Hydrogen
Ionization energy: 1312 kJ/mol

Helium
Ionization energy: 2372 kJ/mol

Lithium
Ionization energy: 520 kJ/mol

Beryllium
Ionization energy: 900 kJ/mol